* Ca₂AuSi₃ [Fmmm, no. 69]: r²SCAN volume-specific absorption cross-section σ_abs/V of a small sphere in H₂O (400–700 nm) 9.4 μm²/μm³, volume-specific absorption cross-section σ_abs/V of a small sphere in H₂O (700–1350 nm) 6.7 μm²/μm³
* ScTiIr₂ [P4/mmm, no. 123]: r²SCAN mean atoms-in-molecules (AIM) basin volume for Sc 9.8 Å3, mean atoms-in-molecules (AIM) basin volume for Ti 8.6 Å3, mean atoms-in-molecules (AIM) basin volume for Ir 22.4 Å3
* PbSb₂Te₄ [R3̄m, no. 166]: r2SCAN+rVV10 mean atomic volume 33 Å³ per atom
* RbPbPS₄ [P2₁2₁2₁, no. 19]: r2SCAN+rVV10 hole effective mass along the b axis 1.8 mₑ, hole effective mass along [100] 4.0 mₑ, m*h,∥c 37 mₑ
* μ-Nb₆Co₇ [R3̄m, no. 166], neutral missing Co atom, 18h position, fractional coordinates 0.17, 0.83, 0.93, under cobalt-rich conditions: r²SCAN formation energy before geometry optimization 2.39 eV
* α-BaCu₂Se₂, (001) biaxial strain, ε = +3%: GW (G0W0@r2SCAN) calculated bandgap energy 1.1 eV; vs measured: unstrained BaCu2Se2 (Pnma): band gap = 1.8 eV (powder, 295 K, diffuse reflectance)
* Cs₂Ga₂As₂O [C2/m, no. 12]: GGA-PBEsol mean atomic volume 26 Å³ per atom
* C₆N₆O₃ [P2₁, no. 4], (001) biaxial strain, ε = +1.5%: r2SCAN+D3(BJ) calculated direct band gap 3.064 eV